Formula  Symmetry  System  Method  Remark  Result  expt.
CsTlUBr6  P-31c, No. 163  -  r2SCAN+U  -  avg. Bader vol. (Cs) 41.3 Å^3; avg. Bader vol. (Tl) 34.2 Å^3; avg. Bader vol. (U) 20.3 Å^3; avg. Bader vol. (Br) 43.2 Å^3  -
LaRh5P2  Immm, No. 71  -  r2SCAN  -  11 component of the elastic stiffness tensor in Voigt notation 258 GPa; 12 component of the elastic stiffness tensor in Voigt notation 130 GPa; 13 component of the elastic stiffness tensor in Voigt notation 129 GPa; 22 component of the elastic stiffness tensor in Voigt notation 373 GPa; 23 component of the elastic stiffness tensor in Voigt notation 158 GPa; 33 component of the elastic stiffness tensor in Voigt notation 274 GPa  -
Ti2Pd3  Cmcm, No. 63  at 600 K  r2SCAN  metallic, and in good metals electrons carry most of the heat; by r2SCAN, their part is 15 W/(m K) at 300 K; the lattice part leaves out scattering by electrons, so may be too high  κ_ph 1.3 W/m·K; isotopically pure lattice thermal conductivity 1.4 W/m·K; lattice thermal conductivity κ_L for 100 nm grains 1.3 W/m·K; phonon thermal diffusivity D_ph 0.51 mm²/s; heat capacity at constant volume (C_v) 2.65 MJ/(m³ K); heat-capacity-weighted anharmonic linewidth (% of frequency) 4.9  -
CuGaTeSe  I2_12_12_1, No. 24  at 600 K  r2SCAN+rVV10  -  Λ_median of heat-carrying phonons 74 nm; median heat-carrier speed 2.2 km/s; κ-weighted median phonon relaxation time 34 ps  -
Mn(SO2)2(AsF6)2  Fdd2, No. 43  -  r2SCAN + SOC  -  magnetic anisotropy energy (MAE) 0.0086 meV per magnetic atom  -
amorphous Se0.64Si0.31Te0.05  -  -  r2SCAN+rVV10  a learned potential made the glass; this method failed its lab check; its conductivities tend to be low  κ_AF(300 K) 0.148 W/m·K; thermal diffusivity (300 K) 0.129 mm²/s  -
MgHg2Te3  Imm2, No. 44  temperature: 300  HSE06  -  HSE06 κ_ph(300 K) along the crystallographic c axis from the Peierls–Boltzmann equation 1.22 W/m·K  -
amorphous Zn0.67In0.33Ox  -  -  r2SCAN+rVV10  a learned potential made the glass  harmonic phonon specific heat at 100 K 0.207 J g⁻¹ K⁻¹; harmonic phonon specific heat at 150 K 0.293 J g⁻¹ K⁻¹; harmonic phonon specific heat at 200 K 0.357 J g⁻¹ K⁻¹; harmonic phonon specific heat at 250 K 0.403 J g⁻¹ K⁻¹; harmonic phonon specific heat at 300 K 0.435 J g⁻¹ K⁻¹; harmonic phonon specific heat at 400 K 0.473 J g⁻¹ K⁻¹  -
CsPuGeSe4  P-1  -  r2SCAN+rVV10  -  VBM offset between the two spin channels 0.56 eV; opposite-spin conduction band edge above the CBM 0.76 eV  -
Hf3Ta4C7  P-1, No. 2  -  r2SCAN  -  cell length a 3.201 Å; b 5.555 Å; c 9.605 Å  -
CsK2Na3Mo6O12  P-3m1  -  r2SCAN+U  -  magnetic moment per atom 0.0 μB/atom  -
CsBi4Te6  C2/m, No. 12  -  r2SCAN+rVV10  -  theoretical electronic band gap 0.5 eV  band gap 0.1 eV (powder, 295 K, infrared diffuse reflectance)